{"compound": "Cs2Tl2SnBr6", "space_group": "C2/m", "method": "r2SCAN+rVV10", "average Bader volume of Cs [Å^3]": 39.0, "average Bader volume of Tl [Å^3]": 33.9, "average Bader volume of Sn [Å^3]": 23.8, "average Bader volume of Br [Å^3]": 41.2}
{"compound": "monoclinic Ba3SnP3", "space_group": "P2_1/c, No. 14", "method": "r2SCAN+rVV10", "compression modulus [GPa]": 42}
{"compound": "CaZn2WN4", "space_group": "Pmn21", "method": "HSE", "theoretical band gap E_g [eV]": 3.47}
{"compound": "(10-11) trigonal Hf6CN2 surface", "space_group": "P-31m, No. 162", "system": "Hf termination above N, Hf, Hf and C", "method": "r²SCAN", "vacuum work function [eV]": 3.05}
{"compound": "Bi2Ga4O9", "space_group": "Pbam", "method": "LAK", "cell volume per atom [A^3/atom]": 13.5, "experiment": "volume 12.27 Å³/atom (293 K, diffraction)"}
{"compound": "Rb2CuBr2Cl2", "space_group": "Cmce", "system": "(100) surface, ending in Br over Rb, from the bulk band edges", "method": "HSE", "surface ionization potential [eV]": 6.30}
{"compound": "(0 1 0) monoclinic magnesium sulfate surface", "space_group": "C2/m, No. 12", "method": "r2SCAN+rVV10", "surface energy σ [J m-2]": 0.56}
{"compound": "monoclinic antimony sulfoiodide", "space_group": "C2/m, No. 12", "system": "neutral interstitial He atom (He_i), 36-atom supercell", "method": "r2SCAN+D3(BJ)", "max. displacement of host atoms [Å]": 0.222}
{"compound": "orthorhombic Dy3TaO7", "space_group": "C222_1, No. 20", "method": "r²SCAN", "mean net atomic charge of Dy from Bader analysis [e]": 2.21, "mean net atomic charge of Ta from Bader analysis [e]": 3.04, "mean net atomic charge of O from Bader analysis [e]": -1.38}
{"compound": "tetragonal Hf2Pt2In", "space_group": "P4_2/mnm, No. 136", "method": "r²SCAN", "compression modulus [GPa]": 169}
{"compound": "RhSb2O6", "space_group": "P42/mnm", "method": "r²SCAN", "Fermi-level density of states g(E_F) in the presence of SOC [per eV per atom]": 0.22}
{"compound": "Zr2SnS5Se", "space_group": "P3m1", "system": "at 3 GPa", "method": "HSE06+D3(BJ)", "theoretical lowest direct bandgap [eV]": 1.821}
{"compound": "TaO2", "space_group": "P21/c", "method": "r²SCAN", "B/G": 2.66, "speed of sound (longitudinal) [km/s]": 6.14, "speed of sound (transverse waves) [km/s]": 3.07, "mean acoustic wave velocity [km/s]": 3.45, "Debye temperature θ_D [K]": 453, "amorphous limit of the lattice thermal conductivity [W/m·K]": 1.3}
{"compound": "monoclinic Ca2Ag2F7", "space_group": "C2/m, No. 12", "method": "r²SCAN", "Curie temperature T_C [K]": 50, "magnetic transition temperature from mean-field theory (MFT) [K]": 133, "Curie–Weiss temperature [K]": 133, "magnon band width [meV]": 296}
{"compound": "orthorhombic ScPdAl3", "space_group": "Pnma, No. 62", "method": "r²SCAN", "ε″ (interband, 3 eV)": 14, "ε″ (interband, 5 eV)": 8.5}
{"compound": "monoclinic RbTc(PO4)2", "space_group": "C2/m, No. 12", "method": "HSE", "theoretical band gap E_g [eV]": 0.36}
{"compound": "calcium ferrite-type MgAl2O4", "space_group": "Pnma", "method": "r²SCAN", "volumetric mass density [g/cm^3]": 3.96, "formation energy ΔE_cp relative to the most competing phases [meV/atom]": 91, "cohesion energy [eV atom⁻¹]": 6.06, "experiment": "MgAl2O4 (Fd-3m): cohesive energy 6.101 eV per atom; MgAl2O4 (spinel, Fd-3m): density 3.58 g/cm³ (transparent ceramic)"}
{"compound": "α-germanium telluride", "space_group": "R3m, No. 160", "system": "Ge vacancy (V_Ge)", "method": "HSE", "(0/-) acceptor level above the valence band [eV]": 0.00, "(0/-) acceptor level below the conduction band [eV]": 0.73, "(-/2-) double acceptor level above the valence band [eV]": 0.00, "(-/2-) double acceptor level below the conduction band [eV]": 0.73}
{"compound": "tetragonal MgRh2B2", "space_group": "I4/mmm, No. 139", "system": "fixed MgCo2B2 cell", "method": "HSE", "theoretical band gap E_g [eV]": 0.00}
{"compound": "triclinic La11V12O36", "space_group": "P1, No. 1", "method": "r2SCAN+U", "elastic stiffness constant C45 [GPa]": -6.2, "elastic stiffness constant C46 [GPa]": -3.2, "elastic stiffness constant C56 [GPa]": -1.8}
{"compound": "LaIrPO", "space_group": "P4/nmm", "method": "r²SCAN", "formation energy per atom [eV atom⁻¹]": -2.18}
{"compound": "orthorhombic Cu2SnTe3", "space_group": "Imm2, No. 44", "system": "electrons", "method": "r2SCAN + spin-orbit coupling", "remark": "The undoped crystal's own electrons and holes change the coefficient by 10 μV/K or more up to 10²⁰ per cm³ at 300 K, up to 10²⁰ at 600 K and up to 10²⁰ at 900 K, and the second set's often at heavier doping and lower temperature too. Those values hang on the overlap, and on giving electrons and holes the same relaxation time. r2SCAN can close a real gap. HSE06 gives these bands no gap", "maximum power factor divided by relaxation time at 300 K [×10¹⁰ W/(m K² s)]": 9.1, "maximum power factor divided by relaxation time at 600 K [×10¹⁰ W/(m K² s)]": 27, "maximum power factor divided by relaxation time at 900 K [×10¹⁰ W/(m K² s)]": 36}
{"compound": "orthorhombic cobalt digermanide", "space_group": "Cmce, No. 64", "method": "r²SCAN", "zero-point volume expansion [% of volume]": 0.54, "300 K volume [A^3/atom]": 14.30, "density at 300 K [g/cm^3]": 7.90, "static bulk modulus [GPa]": 143, "bulk modulus K at T = 0 K [GPa]": 140, "bulk modulus K at T = 300 K [GPa]": 136, "experiment": "CoGe2 (face-centered orthorhombic): density 7.5 g/cm³"}
{"compound": "rhombohedral MgAu6Zn8", "space_group": "R-3, No. 148", "method": "r²SCAN", "ε″ (interband, 3 eV)": 10, "ε″ (interband, 5 eV)": 4.0}
{"compound": "monoclinic MgNiAu2O6", "space_group": "C2/c, No. 15", "method": "r2SCAN+U", "Fermi-level density of states g(E_F) in the presence of SOC [per eV per atom]": 0.34}
{"compound": "rhombohedral Sr2Au9Bi", "space_group": "R-3m, No. 166", "method": "r²SCAN", "Au 5d electron count per atom (filled states)": 9.8, "centroid of the occupied Au 5d PDOS (E_F = 0) [eV]": -4.52, "Bi 6s electron count per atom (filled states)": 2.0, "centroid of the occupied Bi 6s PDOS (E_F = 0) [eV]": -10.79, "Bi 6p electron count per atom (filled states)": 3.6, "centroid of the occupied Bi 6p PDOS (E_F = 0) [eV]": -2.28}
{"compound": "hexagonal Cs2NbVS4", "space_group": "P-6m2, No. 187", "method": "GGA-PBEsol", "cell volume per atom [A^3/atom]": 21.0}
{"compound": "Pb2CoWO6", "space_group": "C2/m", "method": "HSE", "high-frequency dielectric constant ε_∞": 6.00, "refractive index (RI)": 2.45, "linear birefringence": 0.066, "optical reflectivity at photon energies below E_g": 0.177, "clamped-ion polarisability [Å³ per formula unit]": 19.1}
{"compound": "CaAl2O4", "space_group": "P21/m", "system": "O vacancy, site 2e at 0.64 0.25 0.07, in the growth that favours it most", "method": "r2SCAN with HSE06 band edges", "remark": "further charges may be stable", "defect formation enthalpy with the Fermi energy at midgap [eV]": 0.84}
{"compound": "orthorhombic HoSCl", "space_group": "Pmmn, No. 59", "system": "uniaxially strained by +1.5% along [001]", "method": "rev-vdW-DF2", "remark": "doubtful: the cells may be in different spin or electronic states, so their differences needn't come from the stated change", "strain-induced change in total energy [meV/atom]": -59.50, "uniaxial stress (+ tensile, − compressive) [GPa]": 0.047}
{"compound": "tetragonal SrCa2LaNi", "space_group": "P4/mmm, No. 123", "system": "-2.25% (100) biaxial strain", "method": "HSE", "remark": "without LO-TO splitting", "highest Γ-point phonon frequency [cm-1]": 200}
{"compound": "Mg3Al2Si3O12", "space_group": "Ia-3d", "system": "self-trapped electron", "method": "r²SCAN", "remark": "no self-trapped carrier was found", "energy gain upon self-trapping [eV]": 0.00}